{"compound": "Ag3AsS3", "space_group": "#161", "observed": "smallest direct gap = 2.17 eV (optical absorption)", "method": "rSCAN", "calculated Eg^dir [eV]": 1.827}
{"compound": "Ag2SnAsS4", "space_group": "#1", "method": "r²SCAN", "distance between the nearest arsenic and sulfur atoms [Å]": 2.29, "distance between the nearest tin and sulfur atoms [Å]": 2.53, "distance between the nearest silver and sulfur atoms [Å]": 2.54}
{"compound": "pyrite-type SiN2", "observed": "a = 4.437 Å", "method": "r²SCAN", "lattice parameter along the a axis [Å]": 4.440, "ρ [g/cm³]": 4.257, "average nearest-neighbor distance [Å]": 1.612, "mean shortest distance from N to any other atom [Å]": 1.472}
{"compound": "Pt2Si", "space_group": "#189", "system": "valence-band holes", "method": "HSE06+SOC", "S (600 K, doping 1e+18 cm⁻³) [μV K⁻¹]": 15, "S (600 K, doping 1e+19 cm⁻³) [μV K⁻¹]": 15, "S (600 K, doping 1e+20 cm⁻³) [μV K⁻¹]": 15, "S (600 K, doping 1e+21 cm⁻³) [μV K⁻¹]": 14}
{"compound": "Rb3As", "space_group": "#194", "system": "conduction-band electrons", "method": "HSE06+SOC", "S (900 K, doping 1e+18 cm⁻³) [μV K⁻¹]": -190, "S (900 K, doping 1e+19 cm⁻³) [μV K⁻¹]": -176, "S (900 K, doping 1e+20 cm⁻³) [μV K⁻¹]": -84}
{"compound": "ordered Cd0.6Hg0.4Se0.4Te0.6", "space_group": "#160", "method": "MACE-MPA-0+D3(BJ) (machine-learned potential)", "min. optical phonon freq. at Γ (imag. as negative) [cm⁻¹]": 16.40}
{"compound": "schaurteite (Ca3Ge(SO4)2(OH)6·3H2O)", "method": "r²SCAN", "CBM effective mass [m_e]": 0.55}
{"compound": "Sc3N2", "space_group": "#164", "system": "(0001) in-plane biaxial strain of +1.5%", "method": "HSE", "min. optical phonon freq. at Γ (imag. as negative) [cm⁻¹]": 151.3}
{"compound": "LiCdInP2", "space_group": "#115", "method": "r²SCAN", "E_form [eV atom⁻¹]": -0.43}
{"compound": "BaNH", "space_group": "#63", "method": "r²SCAN shifted to the HSE06 gap", "calculated absorption onset energy minus bandgap [eV]": 0.37, "photon energy hν at the 10 per micron onset of direct absorption [eV]": 3.59, "direct optical absorption coefficient α at λ = 589 nm [per μm]": 0.00, "ideal solar cell efficiency η (thickness L = 0.5 μm, direct absorption) [%]": 7.2}
{"compound": "La4AuAsSe2", "space_group": "#10", "method": "r²SCAN+rVV10", "stiffness coefficient c46 [GPa]": 14.6}
{"compound": "ScGe2", "space_group": "#63", "system": "(001) in-plane biaxial strain of -1%", "method": "HSE12s", "remark": "without LO-TO splitting", "top zone-centre optical mode [cm⁻¹]": 288}
{"compound": "ordered Zn3Ga0.5Al0.5", "space_group": "#123", "method": "r²SCAN", "distance between the nearest zinc and aluminum atoms [Å]": 2.76, "distance between the nearest zinc and gallium atoms [Å]": 2.76, "Zn–Zn nearest-neighbor distance [Å]": 2.76}
{"compound": "RhBiSb", "space_group": "#14", "method": "r²SCAN", "Fermi-level DOS projected onto Rh 4d orbitals (per eV per Rh atom)": 0.30, "Fermi-level DOS projected onto Bi 6s orbitals (per eV per Bi atom)": 0.028, "Fermi-level DOS projected onto Bi 6p orbitals (per eV per Bi atom)": 0.25, "Fermi-level DOS projected onto Sb 5s orbitals (per eV per Sb atom)": 0.027, "Fermi-level DOS projected onto Sb 5p orbitals (per eV per Sb atom)": 0.26}
{"compound": "Ba5TeS4", "space_group": "C2/m", "method": "r²SCAN and r²SCAN+rVV10", "total (electronic + ionic) dielectric constant": 13.1}
{"compound": "Al2O3", "space_group": "#12", "system": "interstitial La (La_i) diffusion, θ-phase, q=+3", "method": "HSE", "energy barrier for migration along [0 1 0] [eV]": 1.49}
{"compound": "CsBaVS4", "space_group": "#62", "method": "HSE", "calculated energy gap [eV]": 2.41}
{"compound": "PaS2I", "space_group": "Pmmn", "method": "r²SCAN+rVV10", "effective mass of holes in the b direction [m_e]": 0.74, "hole effective mass along the a axis [m_e]": 0.94, "hole effective mass along the c axis [m_e]": 32}
{"compound": "LaPd2O4", "space_group": "I41/a", "system": "neutral La vacancy, 28-atom cell, from the pure elements", "method": "vdW-DF-C09", "remark": "doubtful: it includes the strain energy of another functional's geometry", "formation enthalpy [eV]": 12.27}
{"compound": "ScPSe3S", "space_group": "#2", "system": "Mg substituting for Sc, growth conditions giving the lowest defect formation energy", "method": "r²SCAN+rVV10 with HSE06 band edges", "remark": "further charges may be stable", "E_f(q = 0, EF = E_VBM) [eV]": 1.23, "E_f(q = -1, EF = E_VBM) [eV]": 1.96}
{"compound": "amorphous Si2N2O", "system": "Ge on Si's site, mean over sites", "method": "HSE", "remark": "this method missed its lab check in oxides; a learned potential made the glass", "vertical CTL (-1 → 0) vs. VBM [eV]": 2.02, "vertical (Franck–Condon) -1 → 0 transition level below the CBM [eV]": 2.68}
{"compound": "BaAg2TiO4", "space_group": "#23", "method": "r²SCAN", "V/N [Å³/atom]": 15.7}
{"compound": "Ni3Ga2Al", "space_group": "#123", "method": "v2-sregTM", "average DOS within approximately ±0.2 eV of the Fermi level [states/eV per atom]": 0.432}
{"compound": "Y5SnSe4", "space_group": "#87", "method": "r²SCAN+rVV10", "V/N [Å³/atom]": 25.0}